We ran DFT-r2SCAN on GaIn₄Zn₃Sr₂ (P4̄m2) and found that its absorption cross section per unit volume of a small sphere in water from 400 to 700 nm is 13 μm²/μm³ and its absorption cross section per unit volume of a small sphere in water from 700 to 1350 nm is 6.2 μm²/μm³.
When TiNi₂Ge (Fm3̄m) is calculated with DFT-r2SCAN, the germanium 4p occupation number per atom is 3.4 and the Ge 4p-band center vs. EF (occupied states) is -4.58 eV.
When Al₂ZnW (I4/mmm) is calculated with DFT-HSE06, the computed Eg is 0.00 eV.
We ran DFT-r2SCAN on KAlC₂O₆ (R3̄) (at 300 K) and found that its phonon frequency at 50% of cumulative κ_lat (grain size 100 nm) is 101 1/cm and its phonon frequency at 90% of cumulative κ_lat (grain size 100 nm) is 311 1/cm.
We ran PET-MAD-S 1.6 (machine-learned potential) on 2H-Si (-0.5% uniaxial strain along [0001]) and found that its lowest optical phonon frequency at Γ (imaginary shown as negative) is 117.6 1/cm, its direction-averaged lattice contribution to the thermal conductivity at 300 K is 130.4 W/mK, its κL perpendicular to c at 300 K is 130.7 W/mK, its c-axis lattice thermal conductivity at 300 K is 129.9 W/mK and its lattice thermal conductivity (κxx + κyy + κzz)/3 at 300 K with one isotope per element is 139.6 W/mK. Experimentally, unstrained Si (Fd-3m) has a thermal conductivity of 150 W/(m K) (bulk), a thermal conductivity of 156 W/(m K) (300 K, bulk) and a thermal conductivity of 156 W/(m K) (300 K, handbook value).
When LiNaLa₂Sr₂S₂Se₄ (Amm2) is calculated with DFT-PBEsol, the transverse wave speed cT in a polycrystalline solid is 1.985 km/s and the θD^el is 224.0 K.
We ran DFT-r2SCAN on Ga₈Zn₂Mg (C2/m) and found that its zz component of the Mg electric-field-gradient tensor in its principal axis system is -0.47 ×10²¹ V/m², its asymmetry parameter η of the Mg EFG tensor is 0.93, its magnitude of CQ(Mg) is 2.28 MHz, its highest NQR transition frequency for Mg is 0.609 MHz, its zz component of the Zn electric-field-gradient tensor in its principal axis system is 1.54 ×10²¹ V/m² and its asymmetry parameter η of the Zn EFG tensor is 0.21.
When tetragonal Heusler MnRh₂Sb is calculated with DFT-r2SCAN, the reflectance at 450 nm is 46 %, the reflectance at 550 nm is 48 %, the reflectance at 633 nm is 49 % and the reflectance at 650 nm is 49 %.
When IrRhVTa (I4̄m2) is calculated with DFT-r2SCAN, the ε″ (interband, 3 eV) is 23 and the ε″ (interband, 5 eV) is 14.
When a HoHg(100) (Pm3̄m)/TiC(100) (Fm3̄m) junction, fit 2 is calculated with r2SCAN+rVV10, the work of separation is 2.56 J/m², the shortest interatomic distance across the interface is 2.37 angstrom and the contact potential difference Φ(film) − Φ(substrate) is -1.30 eV.
We ran DFT-r2SCAN on ZnPt₂Pd (P4/mmm) and found that its computed band gap including spin-orbit coupling is 0.00 eV.
We ran DFT-r2SCAN on Fe on the Hf site in non-crystalline HfSiO₄ (mean over sites) (remark: the same calculation in HSE06 failed its lab check; a learned potential made the glass) and found that its (0/1+) CTL above the VBM is -0.07 eV, its (1-/0) CTL above the VBM is 1.17 eV, its (2-/1-) CTL above the VBM is 3.14 eV, its (3-/2-) CTL above the VBM is 4.77 eV and its (1-/1+) CTL above the VBM is 0.55 eV.
We ran DFT-r2SCAN on AmPdRa₂O₆ (Fm3̄m) and found that its μ_0M_s is 0.39 T and its electron spin polarisation at εF is 100 %.
We ran r2SCAN with independent particles and G0W0's gap on AuInSe2 (I-42m) (gap: G0W0, wavelength: 248, thickness: 500) and found that its polarization anisotropy of the absorption onset is 0.20 eV, its α at λ = 248 nm is 108.44 per μm, its photovoltaic efficiency limit for an absorber thickness of 500 nm is 4.2 %, its high-frequency dielectric constant ε∞ in the independent-particle approximation is 6.86 and its Vd is 9.8.
We ran DFT-HSE06 on a neutral Zn-on-Ag antisite in MgAgZn2 (I-4m2) (32-atom cell) and found that its near-Fermi-level density of states (DOS, window half-width ≈ 0.4 eV) is 0.231 states/eV per atom.
We ran r2SCANh on Ga₃N₂O₂F₁₁ (C2/c) and found that its formation energy is -2.12 eV per atom.
When ZnIn2Te2Se2 (C2) is calculated with r2SCAN+rVV10, the ratio of bulk to shear moduli (K/G) is 1.90, the longitudinal sound velocity vL is 3.25 km/s, the shear wave velocity is 1.81 km/s, the mean acoustic wave velocity is 2.01 km/s, the characteristic Debye temperature Θ is 192 K and the minimum phonon thermal conductivity is 0.39 W/mK.
We ran r2SCAN+rVV10 on BaCsP₃ (C2/m) and found that its average volume of cesium atoms by Bader partitioning is 39.8 Å^3, its average volume of barium atoms by Bader partitioning is 28.3 Å^3 and its average volume of phosphorus atoms by Bader partitioning is 30.1 Å^3.
We ran DFT-r2SCAN on V₂GdK₂RbO₈ (P3̄m1) and found that its density of states effective mass for electrons is 1.6 m_0, its NC (300 K) is 5.1e+19 cm^-3, its energy of the next same-spin conduction band above the lowest conduction band is 0.00 eV, its ΔE from CBM to opposite-spin CBM is 0.12 eV, its hole mass is 5.0 m_0 and its DOS effective mass m*_DOS (holes) is 12 m_0.
When AlTi₂C MAX phase is calculated with G0W0 from r2SCAN, the G0W0 quasiparticle lifetime of electrons 2 eV above the Fermi level is 6.6 fs, the inelastic mean free path of electrons at 2 eV from one-shot GW is 1.7 nm, the inelastic mean free path of electrons at 5 eV from one-shot GW is 0.5 nm, the quasihole lifetime at 2 eV from one-shot GW is 6.3 fs and the hole λ_inel (2 eV, G₀W₀) is 2.7 nm.
We ran DFT-r2SCAN on Co₂Ta₃Hf (Fmm2) and found that its Fermi-level DOS projected onto Hf 5d orbitals (per eV per Hf atom) is 0.73, its Fermi-level DOS projected onto Ta 5d orbitals (per eV per Ta atom) is 0.80 and its Fermi-level DOS projected onto Co 3d orbitals (per eV per Co atom) is 0.63.
We ran DFT-r2SCAN on Cs₂Mo₃O₁₂Te (P6₃) and found that its static dielectric constant ε0 is 13.2.
When Ag₃SeF₂ (Immm) is calculated with DFT-r2SCAN, the V/N is 16.8 A^3/atom.
When MgSrSF₂ (P4mm) is calculated with DFT-r2SCAN, the average volume of strontium atoms by Bader partitioning is 17.2 Å^3, the average volume of magnesium atoms by Bader partitioning is 5.2 Å^3, the average volume of sulfur atoms by Bader partitioning is 33.8 Å^3 and the average volume of fluorine atoms by Bader partitioning is 15.3 Å^3.
We ran DFT-HSE06 on interstitial S in AgIn5S8 (F-43m) and found that its (0/1+) CTL above the VBM is 0.45 eV and its (0/1+) CTL below the CBM is 0.50 eV.
When Ca3CoIrO6 (C2/c) is calculated with r2SCAN+U, the NN Ir–O separation is 1.99 angstrom, the NN Co–O separation is 2.07 angstrom and the NN Ca–O separation is 2.31 angstrom.
When C₅H₁₀ (P2₁/c) is calculated with r2SCAN+rVV10, the hull distance is 54 meV atom⁻¹, the cohesive energy per atom is 4.29 eV per atom and the density ρ is 1.07 g/cm^3.
We ran DFT-r2SCAN on the (111̄) surface plane of ScLaP₂O₂N₄ (C2/c) and found that its γ_surf is 0.94 J/m².
We ran DFT-r2SCAN on NbOF₃ (P2₁2₁2₁) and found that its dimensionless Fröhlich hole–phonon coupling constant is 7.19 and its average energy of the polar longitudinal-optic modes is 66 meV.
We ran DFT-r2SCAN on RuFe₄Mn (F4̄3m) and found that its DOS at the Fermi level is 0.75 per eV per atom.
When Sn₄Pd₃IrBa₂ (P4̄m2) is calculated with DFT-r2SCAN, the average Bader charge of Ba is 1.29 e, the average Bader charge of Ir is -1.09 e, the average Bader charge of Pd is -0.81 e and the average Bader charge of Sn is 0.24 e.
When interstitial Cu in amorphous HfO2 (mean over sites) is calculated with DFT-HSE06 (remark: this method missed its lab check; a learned potential made the glass), the 0 → +1 charge transition level above the valence band top, atoms fixed in the relaxed structure of charge state 0 is 3.13 eV, the 0 → +1 charge transition level below the conduction band bottom, atoms fixed in the relaxed structure of charge state 0 is 2.47 eV, the 0 → -1 charge transition level above the valence band top, atoms fixed in the relaxed structure of charge state 0 is 5.31 eV, the 0 → -1 charge transition level below the conduction band bottom, atoms fixed in the relaxed structure of charge state 0 is 0.30 eV, the -1 → 0 charge transition level above the valence band top, atoms fixed in the relaxed structure of charge state -1 is 2.85 eV and the -1 → 0 charge transition level below the conduction band bottom, atoms fixed in the relaxed structure of charge state -1 is 2.77 eV.